Calculated properties

We ran SevenNet-0 (machine-learned potential) on K$_2$TlCl$_3$ in No. 71 (biaxially strained by +1% in the (100) plane) and found that its V/N is 33.3 Å^3/atom.
We ran PET-MAD-S 1.6 (machine-learned potential) on Ta$_2$Si in No. 140 ([100] axis strained uniaxially by -1.6%) and found that its V/N is 15.8 Å^3/atom.
When Ti$_4$NiZn$_3$ in No. 123 is calculated with r2SCAN, the V/N is 14.9 Å^3/atom.
We ran PBEsol on NbW$_2$AgAl$_5$ in No. 5 (biaxially strained by -1% in the (100) plane) (remark: doubtful: it relaxed to a cell whose proportions differ from the given one's by over 8%) and found that its V/N is 15.7 Å^3/atom.
We ran PET-OMAD-S (machine-learned potential) on Sc$_2$InYN$_4$ in No. 10 and found that its V/N is 12.3 Å^3/atom.
When PNO in I212121 (-3% biaxial strain in the (010) plane) is calculated with r2SCAN, the V/N is 11.7 Å^3/atom.
We ran r2SCAN+rVV10 on MgZnBeTe$_3$ in No. 9 and found that its V/N is 27.6 Å^3/atom.
We ran r2SCAN on BaHf$_8$C$_2$N$_8$ in No. 10 and found that its V/N is 13.8 Å^3/atom.
We ran PET-OMat-S (machine-learned potential) on CsBeCl$_3$ in No. 12 and found that its V/N is 30.9 Å^3/atom.
When Ga3AlP3Sb in Amm2 is calculated with GFN1-xTB (tight binding), the V/N is 23.4 Å^3/atom.
When CdZnTe2 in R3m is calculated with BEEF-vdW, the V/N is 33.7 Å^3/atom.
We ran SevenNet-0 (machine-learned potential) on Mg$_2$TiVIr$_2$Zn$_2$ in No. 31 (m/n superlattice, m = 2, n = 2) and found that its V/N is 15.2 Å^3/atom.
We ran r2SCAN on Ba$_4$AgAuO in No. 63 and found that its V/N is 35.0 Å^3/atom.
When NaB3O5 in P21/c is calculated with optB86b-vdW, the V/N is 11.1 Å^3/atom. Measurements on it find a volume of 11.12 Å³/atom (diffraction).
When NaHgReO$_4$ in No. 63 is calculated with r2SCAN+rVV10, the V/N is 19.2 Å^3/atom.
When PrCo₂Ga in P2/m, No. 10 is calculated with r2SCAN, the V/N is 17.8 Å^3/atom. In the lab, PrCo2Ga (Pmma) shows a volume of 17.41 Å³/atom (diffraction).
When Ti$_4$VSiSb$_2$ in No. 140 is calculated with r2SCAN, the V/N is 16.9 Å^3/atom.
We ran LDA on Ba2Zn2SiPb in P-6m2 and found that its V/N is 28.0 Å^3/atom.
We ran r2SCAN on V$_4$BP$_3$ in No. 194 and found that its V/N is 12.4 Å^3/atom.
We ran r2SCAN on Sc$_3$Zr$_2$TiN$_6$ in No. 12 and found that its V/N is 11.3 Å^3/atom.
When FrHgPo in No. 71 is calculated with r2SCAN+rVV10, the V/N is 43.7 Å^3/atom.
We ran r2SCAN+U on RbTlPuCl$_6$ in No. 9 and found that its V/N is 30.9 Å^3/atom.
When LiHfPtTl in F-43m is calculated with LDA, the V/N is 16.4 Å^3/atom.
We ran HSE06 on CsSmCdSe$_3$ in No. 63 and found that its V/N is 33.3 Å^3/atom. As measured, CsSmCdSe3 (Cmcm) has a volume of 31.66 Å³/atom (153 K, diffraction).
When Ni$_3$Pt$_4$Cu in No. 123 is calculated with r2SCAN, the V/N is 13.2 Å^3/atom.
We ran r2SCAN on YCuIn$_5$ in No. 123 and found that its V/N is 23.1 Å^3/atom.
When CaMnSe2 in R-3m is calculated with r2SCAN, the V/N is 23.0 Å^3/atom.
When InGa2As3 in Pmm2 is calculated with PET-MAD-S 1.6 (machine-learned potential), the V/N is 24.6 Å^3/atom.
When SrIr3Ga4 in P4/mmm is calculated with r2SCAN, the V/N is 18.4 Å^3/atom.
When perovskite ErVO$_3$ is calculated with r2SCAN+U, the V/N is 11.0 Å^3/atom.
When W$_3$Zn$_2$CdAl$_6$ in No. 69 is calculated with vdW-DF3-opt2, the V/N is 15.2 Å^3/atom.
We ran r2SCAN on Ba3La4O9 in R3 and found that its V/N is 19.8 Å^3/atom.